| Compound | Space group | Functional | Result | measured |
|---|---|---|---|---|
| garnet-type Co$_{3}$Al$_{2}$Si$_{3}$O$_{12}$ | - | r²SCAN+U | maximum sphere-projected spin moment 2.68 μB; energy by which the best altermagnetic configuration is favored over the best non-altermagnetic one -1.3 meV per magnetic atom | - |
| Rb$_{4}$Pa$_{3}$PuS$_{12}$ | No. 229 | r²SCAN+rVV10 | maximum sphere-projected spin moment 3.47 μB | - |
| TlCrRuO6 | P312 | r²SCAN | maximum sphere-projected spin moment 1.58 μB; energy by which the best altermagnetic configuration is favored over the best non-altermagnetic one -10 meV per magnetic atom | - |
| Rb$_{2}$CoBr$_{4}$ | No. 62 | r²SCAN+U+rVV10 | maximum sphere-projected spin moment 2.58 μB; energy by which the best altermagnetic configuration is favored over the best non-altermagnetic one -1.5 meV per magnetic atom | - |
| LaFeP2 | P4/nmm | r²SCAN | maximum sphere-projected spin moment 2.39 μB | - |
| Tl3CuMn2Cl9 | C2/m | r²SCAN+U | maximum sphere-projected spin moment 4.36 μB | - |
| Mg4CrRh5 | P4/mmm | r²SCAN | maximum sphere-projected spin moment 2.67 μB | - |
| SrVSeO$_{6}$ | No. 163 | r²SCAN | maximum sphere-projected spin moment 0.71 μB | - |
| K3LiNp2S6 | C2/m | r²SCAN+rVV10 | maximum sphere-projected spin moment 2.93 μB | - |
| CaY$_{2}$Co | No. 12 | r²SCAN | maximum sphere-projected spin moment 1.29 μB | - |
| Ti$_{6}$ZnBi | No. 200 | r²SCAN | maximum sphere-projected spin moment 0.52 μB | - |
| LaSc$_{7}$ | No. 225 | r²SCAN | maximum sphere-projected spin moment 0.49 μB | - |
| Sc$_{2}$Fe$_{3}$Al$_{9}$ | No. 15 | r²SCAN | maximum sphere-projected spin moment 1.87 μB; energy by which the best altermagnetic configuration is favored over the best non-altermagnetic one -36 meV per magnetic atom | - |
| YHfIn | No. 129 | r²SCAN | maximum sphere-projected spin moment 0.40 μB | - |
| FeRh2Ir2 | Immm | r²SCAN | maximum sphere-projected spin moment 3.09 μB | - |
| SrMnSi4O10 | P4/ncc | r²SCAN+U | maximum sphere-projected spin moment 4.12 μB; energy by which the best altermagnetic configuration is favored over the best non-altermagnetic one -0.1 meV per magnetic atom | - |
| Ti$_{2}$Fe$_{2}$CoPtAl$_{2}$ | No. 115 | r²SCAN | maximum sphere-projected spin moment 1.59 μB | - |
| Na2MgRh2O6 | C2/m | r²SCAN | maximum sphere-projected spin moment 0.55 μB | - |
| BiNiUO$_{6}$ | No. 147 | r²SCAN+U | maximum sphere-projected spin moment 1.66 μB | - |
| MnSc$_{2}$S$_{4}$ | No. 12 | r²SCAN | maximum sphere-projected spin moment 4.30 μB | MnSc2S4 (cubic spinel, Fd-3m): ordered moment 5.27 μB (single crystal, for Mn, 1.38 K, single-crystal neutron diffraction refinement) |
| Rb3NpS4 | P2/c | r²SCAN+rVV10 | maximum sphere-projected spin moment 2.42 μB | - |
| Pt$_{3}$IrO$_{8}$ | No. 186 | r²SCAN | maximum sphere-projected spin moment 0.34 μB; average spin splitting in the highest 1 eV of occupied states 0.010 eV; average spin splitting within 1 eV above the conduction band minimum 0.00 eV; energy by which the best altermagnetic configuration is favored over the best non-altermagnetic one 5.1 meV per magnetic atom | - |
| Ra$_{2}$AlCmO$_{5}$ | No. 11 | r²SCAN | maximum sphere-projected spin moment 6.28 μB | - |
| FeC$_{6}$H$_{2}$O$_{4}$N$_{2}$·2H$_{2}$O | No. 2 | r²SCAN+rVV10 | maximum sphere-projected spin moment 3.64 μB | - |